First-principles data

Y2AgIn8 intermetallic (space group P4/mmm) | r²SCAN (remark: metallic, and in good metals electrons carry most of the heat) | Pugh's ratio B/G: 2.58 | speed of sound (longitudinal): 3.50 km s⁻¹ | transverse wave speed cT: 1.77 km s⁻¹ | vm: 1.98 km s⁻¹ | Debye temperature: 203 K | κph,min: 0.46 W m-1 K-1
lanthanum manganese antimonide LaMnSb2 (space group P4/nmm) | r2SCAN+rVV10 (remark: metallic, and in good metals electrons carry most of the heat) | Pugh's ratio B/G: 1.59 | speed of sound (longitudinal): 4.20 km s⁻¹ | transverse wave speed cT: 2.46 km s⁻¹ | vm: 2.72 km s⁻¹ | Debye temperature: 272 K | κph,min: 0.57 W m-1 K-1
titanium tungsten silicide TiWSi (space group Pnma) | r²SCAN (remark: metallic, and in good metals electrons carry most of the heat) | Pugh's ratio B/G: 1.79 | speed of sound (longitudinal): 6.18 km s⁻¹ | transverse wave speed cT: 3.50 km s⁻¹ | vm: 3.89 km s⁻¹ | Debye temperature: 468 K | κph,min: 1.2 W m-1 K-1
BaSrCa2In2 (space group P-3m1) | r²SCAN (remark: metallic, and in good metals electrons carry most of the heat) | Pugh's ratio B/G: 1.61 | speed of sound (longitudinal): 3.01 km s⁻¹ | transverse wave speed cT: 1.75 km s⁻¹ | vm: 1.95 km s⁻¹ | Debye temperature: 173 K | κph,min: 0.33 W m-1 K-1
Sr4Pt3Ga intermetallic (space group Pmm2) | r²SCAN (remark: metallic, and in good metals electrons carry most of the heat) | Pugh's ratio B/G: 2.20 | speed of sound (longitudinal): 3.16 km s⁻¹ | transverse wave speed cT: 1.68 km s⁻¹ | vm: 1.88 km s⁻¹ | Debye temperature: 185 K | κph,min: 0.40 W m-1 K-1
cesium rubidium vanadium fluoride Cs2RbV3F12 (space group P-1) | r2SCAN+U | Pugh's ratio B/G: 1.64 | speed of sound (longitudinal): 3.88 km s⁻¹ | transverse wave speed cT: 2.25 km s⁻¹ | vm: 2.50 km s⁻¹ | Debye temperature: 289 K | κph,min: 0.70 W m-1 K-1
Gd2Co7-type Ni7La2 | r²SCAN (remark: metallic, and in good metals electrons carry most of the heat) | Pugh's ratio B/G: 2.75 | speed of sound (longitudinal): 4.73 km s⁻¹ | transverse wave speed cT: 2.34 km s⁻¹ | vm: 2.63 km s⁻¹ | Debye temperature: 320 K | κph,min: 0.87 W m-1 K-1; vs lab value: Ni7La2 (hexagonal Ce2Ni7 type, P63/mmc): Debye temperature 280 K (single crystal, calorimetric, relaxation calorimetry)
titanium niobium carbide Ti5NbC6 (space group C2/m) | r²SCAN (remark: metallic, and in good metals electrons carry most of the heat) | Pugh's ratio B/G: 1.34 | speed of sound (longitudinal): 10.0 km s⁻¹ | transverse wave speed cT: 6.13 km s⁻¹ | vm: 6.77 km s⁻¹ | Debye temperature: 926 K | κph,min: 2.6 W m-1 K-1
cesium neodymium telluride CsNdTe2 (space group R-3m) | r2SCAN+rVV10 | Pugh's ratio B/G: 1.73 | speed of sound (longitudinal): 3.11 km s⁻¹ | transverse wave speed cT: 1.78 km s⁻¹ | vm: 1.97 km s⁻¹ | Debye temperature: 170 K | κph,min: 0.31 W m-1 K-1
Fe5Si3O12 (space group Cc) | r2SCAN+U | Pugh's ratio B/G: 2.43 | speed of sound (longitudinal): 7.46 km s⁻¹ | transverse wave speed cT: 3.85 km s⁻¹ | vm: 4.31 km s⁻¹ | Debye temperature: 592 K | κph,min: 1.8 W m-1 K-1
RuRhPdPt intermetallic (space group P4mm) | r²SCAN (remark: metallic, and in good metals electrons carry most of the heat) | Pugh's ratio B/G: 2.08 | speed of sound (longitudinal): 5.39 km s⁻¹ | transverse wave speed cT: 2.92 km s⁻¹ | vm: 3.26 km s⁻¹ | Debye temperature: 399 K | κph,min: 1.1 W m-1 K-1
half-Heusler PtDySb | r²SCAN | Pugh's ratio B/G: 2.04 | speed of sound (longitudinal): 4.03 km s⁻¹ | transverse wave speed cT: 2.19 km s⁻¹ | vm: 2.45 km s⁻¹ | Debye temperature: 254 K | κph,min: 0.57 W m-1 K-1
CaPdP (space group P-6m2) | r²SCAN | Pugh's ratio B/G: 2.34 | speed of sound (longitudinal): 5.25 km s⁻¹ | transverse wave speed cT: 2.74 km s⁻¹ | vm: 3.06 km s⁻¹ | Debye temperature: 337 K | κph,min: 0.81 W m-1 K-1
nickel sulfate (space group Pmn21) | r2SCAN+U | Pugh's ratio B/G: 1.71 | speed of sound (longitudinal): 6.42 km s⁻¹ | transverse wave speed cT: 3.68 km s⁻¹ | vm: 4.08 km s⁻¹ | Debye temperature: 556 K | κph,min: 1.6 W m-1 K-1
La4RuSn2 intermetallic (space group C2/m) | r²SCAN (remark: metallic, and in good metals electrons carry most of the heat) | Pugh's ratio B/G: 2.67 | speed of sound (longitudinal): 3.40 km s⁻¹ | transverse wave speed cT: 1.70 km s⁻¹ | vm: 1.91 km s⁻¹ | Debye temperature: 181 K | κph,min: 0.38 W m-1 K-1
La5RhAu2 (space group Pbam) | r²SCAN (remark: metallic, and in good metals electrons carry most of the heat) | Pugh's ratio B/G: 3.41 | speed of sound (longitudinal): 2.83 km s⁻¹ | transverse wave speed cT: 1.30 km s⁻¹ | vm: 1.47 km s⁻¹ | Debye temperature: 141 K | κph,min: 0.31 W m-1 K-1
silver copper iron fluoride Ag2CuFeF7 (space group C2/c) | r2SCAN+U | Pugh's ratio B/G: 3.21 | speed of sound (longitudinal): 4.39 km s⁻¹ | transverse wave speed cT: 2.06 km s⁻¹ | vm: 2.32 km s⁻¹ | Debye temperature: 291 K | κph,min: 0.84 W m-1 K-1
CsTbSiS4 (space group P212121) | r2SCAN+rVV10 | Pugh's ratio B/G: 1.88 | speed of sound (longitudinal): 3.47 km s⁻¹ | transverse wave speed cT: 1.94 km s⁻¹ | vm: 2.16 km s⁻¹ | Debye temperature: 216 K | κph,min: 0.46 W m-1 K-1
Ti3MoZn2 (space group Cmmm) | r²SCAN (remark: metallic, and in good metals electrons carry most of the heat) | Pugh's ratio B/G: 2.54 | speed of sound (longitudinal): 5.58 km s⁻¹ | transverse wave speed cT: 2.84 km s⁻¹ | vm: 3.18 km s⁻¹ | Debye temperature: 379 K | κph,min: 1.0 W m-1 K-1
NbV6W intermetallic (space group Amm2) | r²SCAN (remark: metallic, and in good metals electrons carry most of the heat) | Pugh's ratio B/G: 3.55 | speed of sound (longitudinal): 5.34 km s⁻¹ | transverse wave speed cT: 2.42 km s⁻¹ | vm: 2.73 km s⁻¹ | Debye temperature: 334 K | κph,min: 0.96 W m-1 K-1
HfZrFe2 intermetallic (space group Fm-3m) | r²SCAN (remark: metallic, and in good metals electrons carry most of the heat) | Pugh's ratio B/G: 1.97 | speed of sound (longitudinal): 4.82 km s⁻¹ | transverse wave speed cT: 2.65 km s⁻¹ | vm: 2.96 km s⁻¹ | Debye temperature: 351 K | κph,min: 0.90 W m-1 K-1
Y2C2Te (space group C2/c) | r²SCAN (remark: metallic, and in good metals electrons carry most of the heat) | Pugh's ratio B/G: 2.01 | speed of sound (longitudinal): 4.88 km s⁻¹ | transverse wave speed cT: 2.67 km s⁻¹ | vm: 2.98 km s⁻¹ | Debye temperature: 325 K | κph,min: 0.77 W m-1 K-1
PrNi2In (space group Pmma) | r²SCAN (remark: metallic, and in good metals electrons carry most of the heat) | Pugh's ratio B/G: 2.49 | speed of sound (longitudinal): 4.06 km s⁻¹ | transverse wave speed cT: 2.07 km s⁻¹ | vm: 2.32 km s⁻¹ | Debye temperature: 260 K | κph,min: 0.64 W m-1 K-1
Sc4NiCu2Al intermetallic (space group R-3m) | r²SCAN (remark: metallic, and in good metals electrons carry most of the heat) | Pugh's ratio B/G: 2.32 | speed of sound (longitudinal): 5.64 km s⁻¹ | transverse wave speed cT: 2.95 km s⁻¹ | vm: 3.30 km s⁻¹ | Debye temperature: 381 K | κph,min: 0.96 W m-1 K-1